Q: What does HSE06 give for triclinic AsCl11 [P-1, no. 2]?
A: The theoretical Eg is 2.46 eV.

Q: What does HSE06 give for monoclinic NiPt3Te8 [C2/m, no. 12]?
A: The theoretical Eg is 0.00 eV.

Task: estimate the r2SCAN result for Au6ZnGa [P-1].
Answer: theoretical Eg 0.00 eV

Q: What does r2SCAN+U give for LTO La2NiO4?
A: The theoretical Eg is 2.48 eV.
In experiments on it, the band gap is 4.0 eV (charge-transfer gap from optical and X-ray absorption spectra).

Task: estimate the HSE06 result for orthorhombic CsAgPu2S4 [Cmcm, no. 63].
Answer: theoretical Eg 1.24 eV

Task: estimate the r2SCAN result for tetragonal Fe3Al [I4/mmm, no. 139] (biaxially strained by -3% in the (001) plane).
Answer: theoretical Eg 0.00 eV
Experimentally, unstrained Fe3Al (Fm-3m) has a band gap of 0 eV (metallic, no gap).

Q: What does r2SCAN+rVV10 give for orthorhombic Ga3Cl7 [Pna2_1, no. 33]?
A: The theoretical Eg is 4.35 eV.

Task: estimate the HSE06 result for orthorhombic Rb2LuHfO3N [Pnma, no. 62].
Answer: theoretical Eg 3.70 eV

Q: What does HSE06 give for tetragonal K3MnO4 [I-42m, no. 121]?
A: The theoretical Eg is 3.80 eV.

Task: estimate the HSE06 result for monoclinic K3YBi2S6 [C2/m, no. 12].
Answer: theoretical Eg 2.84 eV

Task: estimate the r2SCAN+rVV10 result for orthorhombic NaAgCdCl4 [Imma, no. 74].
Answer: theoretical Eg 2.93 eV

Task: estimate the HSE06 result for monoclinic Rb2Hg2PdCl8 [C2/m, no. 12].
Answer: theoretical Eg 3.29 eV

Task: estimate the HSE06 result for tetragonal AgMg2AlS4 [I-42m, no. 121].
Answer: theoretical Eg 3.59 eV

Task: estimate the HSE06 result for orthorhombic PbZnS2 [Pmn2_1, no. 31].
Answer: theoretical Eg 2.29 eV

Q: What does HSE06 give for rhombohedral MgZn3S3Se [R3m, no. 160] (constrained to the CdZn3S3Se lattice)?
A: The theoretical Eg is 3.11 eV.

Q: What does LC-ωPBE give for Lu3FeO6 [Cmc21]?
A: The theoretical Eg is 9.43 eV.

Q: What does TM give for D022 VAl3 (uniaxially strained by +1.6% along [100], zero transverse strain)?
A: The theoretical Eg is 0.00 eV.

Q: What does HSE06 give for orthorhombic TiNb2Mo3 [Cmm2, no. 35] (biaxially strained by +3.6% in the (100) plane)?
A: The theoretical Eg is 0.00 eV.

Task: estimate the optB88-vdW result for YPt2Ga3 [P6/mmm].
Answer: theoretical Eg 0.00 eV

Q: What does SCAN give for trigonal LaLiCdAs2 [P3m1, no. 156] (biaxially strained by +0.75% in the (0001) plane)?
A: The theoretical Eg is 1.18 eV.

Q: What does HSE06 give for monoclinic MnP2O7 [P2_1/c, no. 14]?
A: The theoretical Eg is 2.93 eV.

Task: estimate the PBEsol result for triclinic Cu4Zn2Si2Se5S3 [P1, no. 1].
Answer: theoretical Eg 0.83 eV

Task: estimate the HSE06 result for monoclinic C10H16Cl2N2O4 [P2_1/c, no. 14].
Answer: theoretical Eg 2.52 eV

Task: estimate the r2SCAN result for PdHgS2 [P3m1] (remark: doubtful: it relaxed to a cell whose proportions differ from the given one's by over 8%).
Answer: theoretical Eg 0.16 eV